MoZn2 (space group Fd-3m) was studied in r2SCAN meta-GGA, where its formation energy equals 0.0 eV per atom.
Within r²SCAN+rVV10, SrNiPdBi2 (space group P21/m) is found to have a volume of 24 Å³ per atom.
Within r2SCAN meta-GGA, Y2Zr2N3 (space group C2/m) is found to have a mean phonon frequency (Y) of 183 cm-1, a mean phonon frequency (Zr) of 191 cm-1 and a mean phonon frequency (N) of 432 cm-1.
Li2Si3O7 (space group Pbcm) (-0.8% uniaxial strain along [100]) was studied in r²SCAN+rVV10, where its volume equals 12 Å³ per atom. When unstrained Li2Si3O7 (Pbcm) is measured, the volume is 11.95 Å³/atom (298 K, diffraction).